Within r2SCAN+U, CoTaO4 (C2/m) is found to have a cell volume per atom of 11.7 Å3/atom. MgGaAlO4 (Imma) was studied in r²SCAN, where its cell volume per atom equals 9.6 Å3/atom. HfPt2Au (I4/mmm) (+1% biaxial strain in the (001) plane) was studied in r²SCAN, where its cell volume per atom equals 16.8 Å3/atom. CuAg8 (P-31m) was studied in r²SCAN, where its cell volume per atom equals 16.7 Å3/atom. Within rMS-RPBEl, Hf2MoSi6 (C222) is found to have a cell volume per atom of 15.1 Å3/atom. Within GGA-PBEsol, Ga4N2PAs (P3m1) (ordering with P3m1 symmetry, 30% of pairs unlike) is found to have a cell volume per atom of 16.0 Å3/atom. Within LDA, half-Heusler NbIrGe is found to have a cell volume per atom of 17.2 Å3/atom. As measured, NbIrGe (Pnma) has a volume of 15.52 Å³/atom (diffraction). Within r²SCAN, SrNiPdGe2 (I-4m2) is found to have a cell volume per atom of 18.9 Å3/atom. Ti5Ta2Nb5 (C2/m) was studied in r²SCAN, where its cell volume per atom equals 17.7 Å3/atom. Within GGA-PBEsol, V2Pt3Zn (P4/mmm) (biaxially strained by -0.8% in the (110) plane) is found to have a cell volume per atom of 13.7 Å3/atom. Co2Pd3 (R-3m) was studied in r²SCAN, where its cell volume per atom equals 13.5 Å3/atom. Co2FeCu7 (Pm) was studied in PET-OMat-S (machine-learned potential), where its cell volume per atom equals 11.6 Å3/atom. Li7TaO6 (R3) was studied in r²SCAN, where its cell volume per atom equals 9.1 Å3/atom. CrAl (P4/nmm) was studied in r²SCAN, where its cell volume per atom equals 13.6 Å3/atom. Within PET-MAD-S 1.6+D3(BJ) (machine-learned potential), α-cristobalite SiO2 (P41212) is found to have a cell volume per atom of 13.7 Å3/atom. In the lab, it shows a volume of 14.40 Å³/atom (338 K, diffraction). Within GGA-PBEsol, In3BN2P2 (P-4m2) is found to have a cell volume per atom of 16.6 Å3/atom. TiHfTaGe6 (P2) was studied in SevenNet-0 (machine-learned potential), where its cell volume per atom equals 16.7 Å3/atom. Within r2SCAN+rVV10, Tl3Ce3US8 (R-3m) is found to have a cell volume per atom of 29.6 Å3/atom. ZnGa6Sn (P4/mmm) was studied in r²SCAN, where its cell volume per atom equals 18.8 Å3/atom. IrCoSi (P4/nmm) was studied in r²SCAN, where its cell volume per atom equals 12.2 Å3/atom. Hg2BeTe3 (Cmc21) was studied in r²SCAN, where its cell volume per atom equals 30.4 Å3/atom. Within r²SCAN, Ba2RhPt (Amm2) is found to have a cell volume per atom of 31.0 Å3/atom. Within r²SCAN, RbBa2BiO5 (Immm) is found to have a cell volume per atom of 19.1 Å3/atom. Within GGA-PBEsol, Mn4Fe3Ni (I4/mmm) is found to have a cell volume per atom of 10.9 Å3/atom.